Measured properties

## Tb3Al2 (Zr3Al2 type, P42/mnm, 20 atoms per cell)
Lab-measured results
cell volume: 515.7 Å³

## Mg3As2 (Pn-3m, Z = 2, diffraction)
Lab-measured results
cell volume: 227 Å³

## GaAs (F-43m, 8 atoms per cell, 298 K)
Lab-measured results
cell volume: 179.4 Å³

## SmCoSi (PbFCl type, P4/nmm, 6 atoms per cell)
Lab-measured results
cell volume: 109 Å³

## K3NaCr2O8 (P-3m1, Z = 1, X-ray diffraction)
Lab-measured results
cell volume: 223.4 Å³

## ZnS (wurtzite, P63mc, Z = 2, metastable phase, stable above 1020 C)
Lab-measured results
cell volume: 78.83 Å³

## NiAs (NiAs type, P63/mmc, 4 atoms per cell)
Lab-measured results
cell volume: 56.23 Å³

## CuH4Cl2O2 (Pmna, 18 atoms per cell, diffraction)
Lab-measured results
cell volume: 222.1 Å³

## Ba3Mg4Au4 (Immm, Z = 2, single crystal, single-crystal X-ray diffraction)
Lab-measured results
cell volume: 590.7 Å³

## Al12Mg17 (I-43m, 58 atoms per cell, precipitate in SiC whisker/AZ91 composite)
Lab-measured results
cell volume: 1178 Å³

## FeSn2 (Fe2B type, I4/mcm, 12 atoms per cell)
Lab-measured results
cell volume: 224.6 Å³

## K2CuH4Cl4O2 (P42/mnm, 26 atoms per cell, diffraction)
Lab-measured results
cell volume: 437.4 Å³

## Ni3Sn2S2 (R-3m, hexagonal axes, Z = 3)
Lab-measured results
cell volume: 340.6 Å³

## Li3Pd (Fm-3m, Z = 4)
Lab-measured results
cell volume: 236.8 Å³

## ZnLa (cubic, Pm-3m, 2 atoms per cell)
Lab-measured results
cell volume: 53.07 Å³

## C6H20O4N4SCl2 (C2/c, 148 atoms per cell, 110 K, diffraction)
Lab-measured results
cell volume: 1352 Å³